First-principles data

When Fe2Ni8Rh [C2/m, no. 12] is calculated with r2SCAN + spin-orbit coupling, the spin-only saturation magnetization μ₀M_s is 1.19 T. When N vacancy in K3P6N11 [P4132] (site 12d at 0.12 0.2 0.45) is calculated with r2SCAN with HSE06 band edges (remark: further charges may be stable), the E(1+/0) - E_VBM is 3.03 eV, the E_CBM - E(1+/0) is 2.36 eV, the E(0/1-) - E_VBM is 3.48 eV, the E_CBM - E(0/1-) is 1.92 eV, the E(1-/2-) - E_VBM is 4.38 eV and the E_CBM - E(1-/2-) is 1.02 eV. We ran r2SCAN+U+rVV10 shifted to the HSE06 gap on MnHfF6 [C2/m] and found that its refractive index in the long-wavelength limit is 1.51, its high-frequency relative permittivity is 2.29, its index of refraction at 589 nm is 1.52, its birefringence Δn at long wavelengths is 0.066, its birefringence (λ = 589 nm) is 0.068 and its Abbe's number is 80. We ran r2SCAN+rVV10 on Cs2Sn3Sb2S10 [P21/c, no. 14] and found that its formation energy is -0.71 eV atom⁻¹. When monoclinic strontium dialuminate (100) on a titanium dioxide (101) [P42/mnm] substrate is calculated with r2SCAN+rVV10, the W_sep is 0.982 J/m2, the shortest interatomic distance across the interface is 1.84 angstrom and the interface dipole is -1.74 eV. We ran DFT-r2SCAN on a random alloy of Co2Fe0.25Ti0.75Ga [Fm-3m, no. 225] and found that its ΔE_mix is 24.9 meV atom⁻¹, its interaction parameter Ω is 0.532 eV per shared site, its total spin moment per atom is 0.51 μB per atom, its density is 8.23 g/cc and its relative volume deviation from Vegard's law is -0.9 %. Measurements on In2Ge2O7 (C2/m) find a band gap of 4.43 eV. We ran DFT-HSE06 on cubic indium germanate and found that its theoretical E_g^dir is 3.12 eV. We ran r2SCAN+rVV10 on AgZn2InSe4 [I-4, no. 82] and found that its density is 5.60 g/cc, its energy relative to the most stable decomposition products is 11 meV atom⁻¹ and its cohesive energy (E_coh) is 3.15 eV atom⁻¹. Experimentally, La3ZrSb5 (P63/mcm) has a Debye temperature of 233 K (calorimetric, relaxation calorimetry). When La3ZrSb5 [P63/mcm, no. 193] is calculated with r2SCAN+rVV10, the maximum phonon frequency is 224 cm^-1, the phonon band center is 111 cm^-1, the Debye temperature Θ_D based on the mean phonon frequency ⟨ω⟩ is 213 K, the largest phonon DOS gap is 0 cm^-1, the vibrational zero-point energy is 20.6 meV atom⁻¹ and the c_V(298 K) is 0.196 J/(g K). When Y3Pd2Ga4 [C2/m, no. 12] is calculated with DFT-r2SCAN, the R at λ = 450 nm is 40 %, the R at λ = 550 nm is 52 %, the R at λ = 633 nm is 60 % and the R at λ = 650 nm is 59 %. When InAl2NAs2 [Imm2, no. 44] is calculated with DFT-PBEsol, the bulk modulus B is 87 GPa. When Cs2RbTaPo4 [I-42m, no. 121] is calculated with DFT-HSE06, the theoretical energy band gap is 1.81 eV. We ran r2SCAN+rVV10 with HSE06 band edges on a polar orthorhombic zirconia(100)/tetragonal Ba2HfS4(001) heterostructure and found that its ΔE_v (film relative to the substrate) is -2.04 eV and its ΔE_c (film relative to the substrate) is 1.84 eV. When CoPd2Sn4 [R-3m, no. 166] is calculated with DFT-r2SCAN, the free-carrier plasma frequency is 3.82 eV, the Fermi velocity v_F (rms) is 5.18 ×10⁵ m/s, the electrical resistivity times electron MFP is 19.0 ×10⁻¹⁶ Ω m², the ω_p,min is 2.27 eV, the maximum plasma frequency is 4.39 eV and the ρ × λ (best axis) is 14.7 ×10⁻¹⁶ Ω m². We ran r2SCAN+D3(BJ) on Hf3S2Se2Te2 [P3m1] (-2.25% biaxial strain in the (0001) plane) and found that its strain perpendicular to the (0001) plane is 1.071 %. When Mg2TcN3 [P-1, no. 2] is calculated with DFT-HSE06, the largest sphere-integrated Tc moment magnitude is 0.59 μ_B. When Ti6Ir7Al16 [Fm-3m, no. 225] is calculated with DFT-r2SCAN, the electronic density of states at the Fermi level N(E_F) is 0.57 per eV per atom. When titanium disilicide (021) [Cmcm] on a cubic gallium phosphide (110) substrate is calculated with r2SCAN+rVV10 (remark: this method failed a lab check: work of separation), the W_sep is 1.35 J/m2. We ran WC on MnRhZn6 [Fm-3m] and found that its density of states within about 0.2 eV of the Fermi energy is 0.487 states/eV per atom, its DOS spin polarization near E_F is -5.24 % and its highest spin moment of any atom is 2.606 μ_B. We ran DFT-r2SCAN on Y3Pt4Si2 [C2/m, no. 12] and found that its ε_2^inter(0.5 eV) is 66, its ε_2^inter(0.75 eV) is 54, its ε_2^inter(1 eV) is 41, its ε_2^inter(1.25 eV) is 31, its ε_2^inter(1.5 eV) is 20 and its ε_2^inter(2 eV) is 12. When a tetragonal silver aluminum selenide (110)/tetragonal InGaP2(100) [zincblende (110)] heterostructure, coincidence cell 2 is calculated with r2SCAN+rVV10 with HSE06 band edges (remark: this method missed its lab check), the ΔE_v (film relative to the substrate) is -0.63 eV and the ΔE_c (film relative to the substrate) is -0.10 eV. When CoZnGe [P42/mmc, no. 131] is calculated with DFT-r2SCAN, the color coordinate L* is 65, the redness (a*) is -1, the CIELAB b* (+ yellow, − blue) is -5 and the C* (CIELAB color) is 6. We ran DFT-r2SCAN on ZrTc2 [Fd-3m, no. 227] and found that its density is 9.35 g/cc, its energy relative to the most stable decomposition products is 25 meV atom⁻¹, its cohesive energy (E_coh) is 6.40 eV atom⁻¹ and its electronic DOS g(E_F) is 1.18 per eV per atom. When SnBi2Se2Te2 [R3m, no. 160] (-0.8% biaxial strain in the (0001) plane) is calculated with r2SCAN+rVV10, the volume is 31.1 Å3/atom. When Sr2InSn5 [Immm, no. 71] is calculated with DFT-r2SCAN, the color coordinate L* is 91, the redness (a*) is -1, the CIELAB b* (+ yellow, − blue) is 5 and the C* (CIELAB color) is 5. When lanthanum yttrium sulfide [Pnma, no. 62] is calculated with r2SCAN+rVV10, the a-axis electron effective mass is 1.4 m_0, the effective electron mass in the b direction is 2.5 m_0 and the effective electron mass in the c direction is 3.0 m_0. When a random alloy of Cu1.5Ag1.5PSe4 [Pmn21, no. 31] is calculated with DFT-HSE06, the conduction band edge near k = (0, 0, 0.37) relative to the VBM is 1.45 eV. We ran DFT-r2SCAN on Ba2LaPaO6 [P21/c, no. 14] (at 300 K) and found that its median mean free path of heat carriers is 29 nm, its median phonon group velocity (heat-carrying modes) is 2.3 km/s and its median lifetime of heat-carrying phonons is 11 ps. We ran r2SCAN+U on NiPtO4 [P4122] and found that its density is 7.43 g/cc and its energy relative to the most stable decomposition products is 99 meV atom⁻¹. When a sheet of HfTaS2TeSe is calculated with r2SCAN+rVV10, the density of states within about 0.4 eV of the Fermi energy is 0.370 states/eV per atom. When Tm2Re3Si5 [P4/mnc, no. 128] is calculated with DFT-r2SCAN, the volume is 16.2 Å3/atom. When BaIn6Sn2 [P4/mmm, no. 123] is calculated with DFT-PBEsol (remark: without LO-TO splitting), the maximum zone-center phonon frequency (no LO-TO splitting) is 145 cm^-1.